Simulation summary

r2SCAN run on tetragonal ScHf2In3 in P4/mmm, tetragonal finished: electric field gradient V_zz at Sc = 1.11 ×10²¹ V/m², EFG asymmetry parameter η at the Sc site = 0.00, magnitude of C_Q(Sc) = 5.89 MHz, highest Sc NQR frequency = 1.26 MHz, electric field gradient V_zz at Hf = 15.3 ×10²¹ V/m², EFG asymmetry parameter η at the Hf site = 0.00
r2SCAN run on Be4ZrN4 in I4/m finished: cell volume per atom = 8 A^3/atom
r2SCAN run on tetragonal CaMg2SbN in P4/mmm, tetragonal finished: K = 75.3 GPa
r²SCAN+rVV10 run on monoclinic Cs5USe5 in C2/m, monoclinic finished: density-of-states mass of conduction electrons = 7.8 m_e, N_C (300 K) = 5.5e+20 cm^-3, energy difference from the first conduction band to the next with the same spin = 0.01 eV, effective mass (holes) = 2.3 m_e, density of states effective mass of holes = 7.0 m_e, N_V (300 K) = 4.6e+20 cm^-3
r2SCAN run on monoclinic Co2(AsO4)Cl in P21/m, monoclinic finished: formation energy = -1.3 eV/atom
HSE06 run on La4Si2O7Se3 in I41/amd, V on La's site, site 16h at 0 0.01 0.33 finished: (1-/0) defect level above the top of the valence band = 0.88 eV, (1-/0) defect level below the bottom of the conduction band = 2.45 eV, (2-/1-) defect level above the top of the valence band = 3.31 eV, (2-/1-) defect level below the bottom of the conduction band = 0.02 eV
r2SCAN run on rhombohedral BaTiO3 in R3m finished: cell volume per atom = 13 A^3/atom [lab value: volume 12.84 Å³/atom (diffraction)]
r2SCAN run on zinc-blende GaAs in F-43m, B on Ga's site next to a vacancy of As (remark: the host may rearrange around B_Ga–v_As(-1); B_Ga–v_As can rearrange into a lower defect; v_As can rearrange into a lower defect) finished: E_bind ((B_Ga–v_As)^1- formed from B_Ga^0 + v_As^1-, > 0 is attractive) = -0.15 eV
HSE06 run on monoclinic CsSi(P2O7)F in P21, monoclinic, H interstitial finished: (1-/1+) defect level above the top of the valence band = 4.01 eV, (1-/1+) defect level below the bottom of the conduction band = 3.26 eV
r²SCAN+rVV10 run on NaSbPo2 in C2/c finished: occupation n_5s per Sb atom = 1.9, DOS-weighted average of E − E_F over occupied Sb 5s states = -8.85 eV, occupation n_5p per Sb atom = 2.9, DOS-weighted average of E − E_F over occupied Sb 5p states = -3.13 eV, occupation n_6p per Po atom = 4.5, DOS-weighted average of E − E_F over occupied Po 6p states = -1.97 eV
HSE06+SOC run on CeHf7O16 in P1, electrons (remark: The electrons are so heavy that they may hop rather than move in bands, which the calculation assumes) finished: thermopower S with 1e+18 carriers/cm³ at 600 K = -851 μV K⁻¹, thermopower S with 1e+19 carriers/cm³ at 600 K = -653 μV K⁻¹, thermopower S with 1e+20 carriers/cm³ at 600 K = -454 μV K⁻¹, thermopower S with 1e+21 carriers/cm³ at 600 K = -255 μV K⁻¹
r2SCAN run on orthorhombic Sr3Ga2Si in Pnma, orthorhombic finished: D(E_F) = 0.59 per eV per atom